DFT results

compound	symmetry	case	functional	remark	result	lab value
tetragonal SrWO4	-	-	r²SCAN + SOC	-	energy separation of the spin-split valence bands 0.00 meV; valence-band spin-splitting strength α_v 0.00 eV Å; spin-orbit-induced spin splitting in the conduction band 0.00 meV; SOC-induced spin-splitting parameter α (conduction band) 0.00 eV Å	-
delafossite CuInO2	-	-	r²SCAN+U+rVV10	-	bulk modulus 142 GPa	-
CsSe3S3	P1	-	r²SCAN+rVV10	-	bulk modulus 12 GPa	-
tetragonal ScRh2Ge2	I4/mmm, tetragonal	-	r2SCAN meta-GGA	-	electric field gradient V_zz at Ge 1.86 ×10²¹ V/m²; Ge quadrupolar asymmetry parameter η_Q 0.00; Ge quadrupolar coupling constant C_Q (absolute value) 8.81 MHz; highest zero-field quadrupole resonance frequency of the Ge nuclei 1.47 MHz	-
Y2Pd12Ga7	P-3	-	r2SCAN meta-GGA	-	electric field gradient V_zz at Y -3.34 ×10²¹ V/m²; Y quadrupolar asymmetry parameter η_Q 0.00	-
cubic Zr3Co6Ge2	Im-3m, cubic	-	r2SCAN meta-GGA	-	zirconium site moment -0.15 μB; cobalt site moment 1.62 μB; germanium site moment 0.03 μB	-
trigonal ZrW2O8	P-3m1, trigonal	-	r²SCAN+rVV10	-	conduction-band effective mass 0.80 mₑ	-
C9H9NO3S	P-1	-	r²SCAN+rVV10	-	atomic volume 9.4 Å³/atom	volume = 9.98 Å³/atom (296 K, diffraction)
ilmenite-type NaMnCl3	-	+3% biaxial strain parallel to (11-20), zero out-of-plane strain	HSE06 hybrid DFT	-	lowest zone-center optical phonon frequency (negative if imaginary) 78.70 cm⁻¹	-
hexagonal La3AuSiS7	P63, hexagonal	-	r2SCAN meta-GGA	-	effective hole mass parallel to the ab plane 26 mₑ; hole eff. mass (c direction) 0.30 mₑ	-
rhombohedral Bi2MgSe4	R-3m, rhombohedral	hole transport	r²SCAN + SOC	The undoped crystal's own electrons and holes change the coefficient by 10 μV/K or more up to 10¹⁸ per cm³ at 600 K and up to 10¹⁹ at 900 K, and the second set's often at heavier doping and lower temperature too. Those values, of which some even have their sign reversed, hang on the gap, and on giving electrons and holes the same relaxation time. r2SCAN usually makes a gap too narrow. HSE06 gives these bands a gap of 0.51 eV	(PF/τ)_max (300 K) 2.5 ×10¹⁰ W/(m K² s)	-
La2BiO2	I4/mmm	Ru substituting for Bi, 1 in 5	HSE06 hybrid DFT	doubtful: it includes the strain energy of another functional's geometry	energy of substitution 3.74 eV	-
orthorhombic Fr2HfS3	Cmcm, orthorhombic	-	r²SCAN+rVV10	-	conduction-band effective mass 0.80 mₑ	-
CaBi2NbO8	Cmmm	-	r2SCAN meta-GGA	-	absorption cross section per unit volume of a small sphere in water from 400 to 700 nm 5.9 μm²/μm³; absorption cross section per unit volume of a small sphere in water from 700 to 1350 nm 10 μm²/μm³	-
LaZn2Ge2	P4/nmm	-	r2SCAN meta-GGA	-	atomic volume 19.9 Å³/atom	-
monoclinic ZrO2	P21/c	Ga on Zr's site next to Y on Zr's site	HSE06 hybrid DFT	-	binding energy for (Ga_Zr-Y_Zr)′′ from Ga_Zr′ + Y_Zr′ (isolated defects minus complex) 0.03 eV	-
B2 FeRh	Pm-3m	dilute Mn solute	r2SCAN meta-GGA	it replaces Fe	dissolution energy at saturation -0.03 eV; solute misfit volume 2.0 Å³ per solute atom; solute magnetic moment 3.9 μB	-
cubic Au2AgPb (111)	Fm-3m, cubic	-	r²SCAN+rVV10	-	work function φ 4.50 eV	-
orthorhombic BaSeI	Immm, orthorhombic	-	DFT (PBEsol)	-	Hill-averaged shear modulus G_H 6.85 GPa; Young's modulus E in the Hill approximation 18.43 GPa; VRH Poisson's ratio 0.345; v_L (polycrystal) 2.459 km s⁻¹; aggregate shear-wave velocity V_S 1.195 km s⁻¹	-
monoclinic Li6Ho(BO3)3	P21/c, monoclinic	N at the O position, Wyckoff position 4e at (0.35, 0.69, 0.16)	DD-RSH-CAM	4f levels left out	(1+/0) donor level above the valence band 2.24 eV; (1+/0) donor level below the conduction band 6.89 eV; (0/1−) acceptor level above the valence band 4.32 eV; (0/1−) acceptor level below the conduction band 4.80 eV	-
hexagonal YNiSb	P63/mmc, hexagonal	-	r2SCAN meta-GGA	-	electric field gradient V_zz at Sb 0.97 ×10²¹ V/m²; Sb quadrupolar asymmetry parameter η_Q 0.00; Sb quadrupolar coupling constant C_Q (absolute value) 12.7 MHz; highest zero-field quadrupole resonance frequency of the Sb nuclei 3.81 MHz	-
hexagonal Sc3Zr2Bi3	P63/mcm, hexagonal	-	r2SCAN meta-GGA	-	N(E_F) 0.46 per eV per atom	-
NdRuGe	P4/nmm	-	r2SCAN meta-GGA	-	interband imaginary permittivity ε″ at 3 eV 10; interband imaginary permittivity ε″ at 5 eV 9.4	-
tetragonal ScMg2SnC	P4/mmm, tetragonal	-	r2SCAN meta-GGA	-	ρλ along the worst axis 17.9 ×10⁻¹⁶ Ω m²	-
orthorhombic Ba3Ag3Ga8	Immm, orthorhombic	-	r2SCAN meta-GGA	-	average Ba Bader charge 1.18 e; average Ag Bader charge -0.33 e; average Ga Bader charge -0.32 e	-
α-As2Se3	-	-	r²SCAN+rVV10	-	density 4.91 g/cc; E_hull (compound itself excluded from the hull) -34 meV/atom; cohesive energy E_c 2.97 eV atom⁻¹	density = 4.85 g/cm³ (monoclinic, single crystal, 293 K); As2Se3 (phase not stated): cohesive energy = 2.93 eV per atom (heats of formation)
HoPd2Si	Pnma	-	r2SCAN meta-GGA	metallic, and in good metals electrons carry most of the heat	bulk modulus divided by modulus of rigidity 2.60; speed of sound (longitudinal) 4.66 km s⁻¹; v_t 2.35 km s⁻¹; average sound velocity 2.63 km s⁻¹; Debye temperature T_D 303 K; minimum lattice thermal conductivity 0.78 W m-1 K-1	-
Rb2PaCl6	P-3m1	-	r²SCAN+rVV10 shifted to the HSE06 gap	-	n_o(589 nm) 1.71; refractive index n in the crystallographic c direction at λ = 589 nm 1.69	-
HoCu4Au	F-43m	-	r2SCAN meta-GGA	-	absorption cross section per unit volume of a small sphere in water from 400 to 700 nm 16 μm²/μm³; absorption cross section per unit volume of a small sphere in water from 700 to 1350 nm 9.1 μm²/μm³	-
ThRh	Cmcm	-	r2SCAN meta-GGA	-	N(E_F) 0.58 per eV per atom	-
rhombohedral GaSiTe	R-3m, rhombohedral	-	optB86b-vdW	-	density 4.65 g/cc; E_hull (compound itself excluded from the hull) 31 meV/atom	-
monoclinic C12H10Br2Se2	P21, monoclinic	-	r²SCAN+rVV10	-	density of states effective mass for electrons 2.1 mₑ; CB effective density of states at 300 K 7.9e+19 cm⁻³; E_CB2 − E_CB1 0.04 eV; hole mass 2.3 mₑ; valence-band density-of-states effective mass 5.5 mₑ; effective density of states for holes at T = 300 K 3.2e+20 cm⁻³	-